monoclinic Cs2NpSnTe4 in P2/m | r2SCAN+rVV10 | mean electron effective mass: 4.10 electron masses
orthorhombic La3Rh2Cu2Ge2Si2 in Immm | r2SCAN | mean interband ε2 from 800 to 2500 nm: 27
monoclinic IrTeSe4 in C2/m | r2SCAN+rVV10 | interband ε2 (0.5 eV): 6.4 | interband ε2 (0.75 eV): 12 | interband ε2 (1 eV): 18 | interband ε2 (1.25 eV): 20 | interband ε2 (1.5 eV): 24 | interband ε2 (2 eV): 24
triclinic Ag3Cu3P2S8 in P1, Ag(Cu), Wyckoff 1a (0.49, 0.84, 0.25), at the chemical potential limit that most favors the defect | r2SCAN with HSE06 band edges | formation energy with Fermi level at valence band top (charge 0): 0.03 eV | formation energy with Fermi level at valence band top (charge -2): 4.85 eV
tetragonal CdMoTeO6 in P-42_1m, Cd(Te) | r2SCAN+rVV10 with HSE06 band edges | zero phonon line (electron capture at charge 0): 2.27 eV | classical barrier to nonradiative capture (electron capture at charge 0): 0.00 eV
orthorhombic Ce3Rh2Ge2 in Pbcm | r2SCAN | formation energy: -0.93 eV per atom
cubic Hf3GeO8 in P-43m | r2SCAN | mean phonon frequency (Hf): 162 cm-1 | mean phonon frequency (Ge): 292 cm-1 | mean phonon frequency (O): 488 cm-1
double perovskite Ca3WO6 | r2SCAN+D3 | computed least direct gap: 3.87 eV
triclinic NbPd7Pt4 in P-1 | r2SCAN | mean Bader charge (Nb): 1.66 e | mean Bader charge (Pd): -0.07 e | mean Bader charge (Pt): -0.30 e
tetragonal Pd5SnSi in P4/mmm | r2SCAN | resistivity at 300 K: 13.0 μΩ cm
rhombohedral ZrNi9Zn2 in R-3m | r2SCAN | electrons per atom (filled shells, Zr 4d): 3.1 | band centre from the Fermi level (filled shells, Zr 4d): -2.93 eV | electrons per atom (filled shells, Ni 3d): 8.9 | band centre from the Fermi level (filled shells, Ni 3d): -2.11 eV | electrons per atom (filled shells, Zn 3d): 10 | band centre from the Fermi level (filled shells, Zn 3d): -7.29 eV
tetragonal GdFe2Si2 in I4/mmm | r2SCAN | net magnetic moment: 2.42 μB per atom
monoclinic Se in C2/m | r2SCAN+rVV10 | volume: 25.5 Å³ per atom [observed: Se (P21/c): volume 28.47 Å³/atom (173 K, diffraction)]
orthorhombic Cu2SnS2Se in Cmc2_1 | r2SCAN | lowest optical phonon at the zone centre (negative if imaginary): 46.51 cm⁻¹ | mean lattice thermal conductivity at 300 K: 4.819 W/(m K) | mean lattice thermal conductivity at 300 K with a single isotope of each element: 4.864 W/(m K)
SrUO4 in R-3m, Cl substituting for O (10-fold site), 1 in 16 | PBEsol | net spin moment of the cell: 1 μB | largest spin moment on one atom: 0.246 μB
Ge49Te33Se18 glass | r2SCAN+rVV10 (remark: a learned potential made the glass; this method failed its lab check; its conductivities tend to be low) | Allen-Feldman thermal conductivity (100 K): 0.166 W/(m K) | Allen-Feldman thermal conductivity (150 K): 0.175 W/(m K) | Allen-Feldman thermal conductivity (200 K): 0.179 W/(m K) | Allen-Feldman thermal conductivity (250 K): 0.180 W/(m K) | Allen-Feldman thermal conductivity (400 K): 0.182 W/(m K) | Allen-Feldman thermal conductivity (500 K): 0.183 W/(m K)
triclinic Sr2Co2O5 in P1 | r2SCAN+U | magnetisation: 0.099 T
tetragonal Rb2AuBr5 in I4mm | r2SCAN+rVV10 | computed least direct gap: 1.08 eV | computed band gap with spin-orbit coupling: 1.04 eV
CaZrO3 in R-3 | HSE06 | computed smallest direct gap: 6.565 eV
hexagonal Y3NiIr2In3 in P-62m | r2SCAN | mean Bader basin volume (Y): 15.1 Å³ | mean Bader basin volume (Ni): 17.9 Å³ | mean Bader basin volume (Ir): 28.5 Å³ | mean Bader basin volume (In): 21.9 Å³
tetragonal TiCoNi2 in P4/mmm | SevenNet-l3i5 (machine-learned potential) | volume: 11.7 Å³ per atom
monoclinic TlCdFBr2 in P2_1/m, (001) biaxial strain, ε = -0.5% | rVV10 | volume: 27.1 Å³ per atom
Zr3NbFe8 in R3m | r2SCAN | resistivity times mean free path along worst axis: 16.7 ×10⁻¹⁶ Ω m² | spin polarisation of current: 5 %
GdPtSbO6 in P312 | r2SCAN | quadrupole coupling size (Sb): 81.1 MHz | highest NQR line (Sb): 24.3 MHz | field gradient Vzz (O): -11.7 ×10²¹ V/m² | field gradient's asymmetry (O): 0.65 | quadrupole coupling size (O): 7.24 MHz | highest NQR line (O): 2.03 MHz